Computed values

melt-quenched amorphous Hf₁₂.₅Al₂₅O₆₂.₅, Bi incorporated on the Al site, site-to-site average
functional: DFT-HSE06
remark: this method failed its lab check; a learned potential made the glass
charge-state transition level (2+/+) referenced to the VBM: 1.73 eV
charge-state transition level (2+/+) under the CBM: 4.00 eV
charge-state transition level (+/0) referenced to the VBM: 1.62 eV
donor ionization energy (+/0): 4.11 eV
acceptor ionization energy (0/-): 4.57 eV
charge-state transition level (0/-) under the CBM: 1.16 eV

ordered In0.5Ga0.5N (I-42d, #122)
functional: DFT-r2SCAN
principal component of the electric field gradient at the indium site: 3.91 ×10²¹ V/m²
EFG asymmetry parameter η at the In site: 0.00
magnitude of e²qQ/h at the In site: 72.9 MHz
highest-frequency In NQR line: 12.2 MHz
principal component of the electric field gradient at the gallium site: -1.26 ×10²¹ V/m²
EFG asymmetry parameter η at the Ga site: 0.00

B12 Mg1 Sr1 (P4/mmm, #123)
functional: r²SCAN shifted to the HSE06 gap
static refractive index n(0): 2.80
optical permittivity ε_opt: 7.87
n at 589 nm: 3.06
birefringence in the long-wavelength limit: 0.010
birefringence (λ = 589 nm): 0.014
direct absorption onset at α = 1 μm⁻¹: 2.49 eV

Ge2 Np1 O8 Y1 (I-4m2, #119)
functional: DFT-r2SCAN
nearest-neighbour Ge–O distance: 1.75 Å
nearest-neighbour Np–O distance: 2.21 Å
nearest-neighbour Y–O distance: 2.25 Å

ordered Ba0.75Ca0.25Se (P4/mmm, #123)
functional: r²SCAN+rVV10
∂Eg/∂p: -50.1 meV/GPa
theoretical band-gap deformation potential dE_g/d ln V: 2.13 eV
theoretical direct band gap deformation potential ∂Eg,dir/∂ln V: 2.13 eV
incompressibility K: 42.5 GPa

Al1 Na3 O8 P2 (C2/m, #12)
functional: DFT-r2SCAN
elastic constant C11: 188 GPa
elastic constant C12: 55.2 GPa
elastic constant C13: 51.0 GPa
elastic constant C22: 249 GPa
elastic constant C23: 38.3 GPa
elastic constant C33: 153 GPa

Ba4 Eu1 O12 Pt3 (C2/m, #12)
functional: DFT-HSE06
theoretical electronic band gap: 0.00 eV

O6 Sn3 W1(100) slab (C2/c, #15), terminated by 0.5 Sn (out of Sn2O) over a half layer of O, a half layer of O, O, Sn1.5O (out of Sn2O) and SnW, from the bulk band edges
functional: DFT-HSE06
E_vac − E_CBM: 3.12 eV

In2Ga3As3S3 (Pmm2)
functional: HSE06+SOC
relaxation-time-normalized electrical conductivity of the undoped crystal parallel to the a axis at 900 K: 0.00016 ×10¹⁸ per Ω m s
intrinsic b-axis conductivity normalised by the relaxation time τ at 900 K: 7.7e-05 ×10¹⁸ per Ω m s
σc/τ (undoped, 900 K): 9.1e-05 ×10¹⁸ per Ω m s

Mo19 O49 (P1, #1)
functional: r²SCAN+U
modulus of elasticity in shear: 20 GPa
modulus of elasticity in tension: 48 GPa

Al2 La3 Mg1 (P-3m1, #164)
functional: DFT-r2SCAN
near-Fermi-level density of states (DOS, window half-width ≈ 0.4 eV): 0.687 states/eV per atom

CoGaGe (F-43m)
functional: DFT (LDA)
single-crystal elastic constant C44: 52.73 GPa
Poisson's ratio (Hill): 0.359
isotropic aggregate VP: 5.201 km s⁻¹
transverse sound velocity vt of the polycrystalline aggregate: 2.441 km s⁻¹
θD from elastic constants: 339.2 K

CmOAt (P4/nmm)
functional: r²SCAN+rVV10
distance to the convex hull: 0.0 meV/atom
ρ: 10.11 g/cm³
total magnetic moment: 0.00 μB per formula unit
formation energy E_f calculated with spin–orbit coupling (SOC): -2.648 eV per atom

Al0.933Ru0.067P (F-43m, #216), random substitutional alloy
functional: DFT-r2SCAN
ΔEf: -0.67 eV per atom

Bi1 Mn2 O10 Si2 Sm1 (C2, #5)
functional: DFT-r2SCAN
volume: 11.8 Å^3/atom

Fm-3m cobalt disilicide (110)/F-43m YNiSb(110)
functional: r²SCAN+rVV10
d_min (film–substrate): 2.18 Å
interface dipole barrier: 1.58 eV

ordered AgZnInTe1.5Se1.5 (P1, #1)
functional: r²SCAN+D4+SOC
remark: doubtful: the gap is so narrow that the bands may be inverted
electron effective mass: 0.06 m0

Na4CeY3S8 (R-3m)
functional: r²SCAN shifted to the HSE06 gap
static refractive index n(0): 2.05
optical permittivity ε_opt: 4.20
n at 589 nm: 2.11
birefringence in the long-wavelength limit: 0.093
birefringence (λ = 589 nm): 0.106
reciprocal dispersive power: 25

I4/mcm tribarium silicate (112) covered by Pnma BaCu2S2(100)
functional: r²SCAN+rVV10 with HSE06 band edges
VBO (BaCu2S2 relative to Ba3SiO5): 1.59 eV
CBO (BaCu2S2 relative to Ba3SiO5): -1.31 eV

Ga7 Ge1 Ni2 Y2 (I4mm, #107)
functional: DFT-r2SCAN
g(EF): 0.31 per eV per atom

Ru1 Si1 Zr1(0001) slab (P-62m, #189), terminated by Zr3Si over Ru3Si2
functional: DFT-r2SCAN
E_vac − EF: 3.87 eV

cubic cerium(IV) oxide, -3% biaxial strain in the (110) plane
functional: DFT-PBEsol
volume: 12.7 Å^3/atom
experiment: unstrained CeO2 (Fm-3m): volume = 13.20 Å³/atom (diffraction)

Al1 Au3 (R-3m, #166)
functional: HSE12s
volume: 17.2 Å^3/atom

cubic scandium(III) oxide, substitutional Al on the Sc site adjacent to a vacancy on the Sc sublattice (AlSc–VSc)
functional: DFT-HSE06
remark: the host may rearrange around Al_Sc–v_Sc(+1); another spin is within 0.1 eV
magnetic moment (q = +1): 0 μ_B

Nb1 Pd1 Te5 (Pnma, #62)
functional: r²SCAN+rVV10
bulk modulus: 36 GPa

Al3 Ni1 Sc1 (P2_1/m, #11)
functional: DFT-r2SCAN
real part of the dielectric function at 633 nm: -1.3
optical dielectric constant (imaginary part, 633 nm): 21

La2AuZn4Si3 (P-4m2)
functional: DFT-r2SCAN
ρ: 7.18 g/cm³

Ge6 Nb1 V2 (C222, #21)
functional: DFT-r2SCAN
elastic constant C11: 279 GPa
elastic constant C12: 57.7 GPa
elastic constant C13: 74.5 GPa
elastic constant C22: 287 GPa
elastic constant C23: 71.3 GPa
elastic constant C33: 349 GPa

Ag1 Ca4 Pd1 Pt2 (R-3m, #166)
functional: DFT-r2SCAN
modulus of elasticity in shear: 28.3 GPa
modulus of elasticity in tension: 74.1 GPa
Poisson ratio: 0.31
ρ: 7.28 g/cm³
incompressibility K: 65.1 GPa
AU: 0.04

Au1 I4 O12 Rb1 (C2, #5)
functional: DFT (LDA)
theoretical Eg^dir: 2.174 eV
experiment: band gap = 2.5 eV

MgZr2Co2 (Immm)
functional: DFT-r2SCAN
g(EF): 0.57 per eV per atom

Ta4 Te4 V1 (Pbam, #55)
functional: r²SCAN+rVV10
V–V nearest-neighbor distance: 2.40 Å
nearest-neighbour Ta–V distance: 2.65 Å
nearest-neighbour Ta–Te distance: 2.84 Å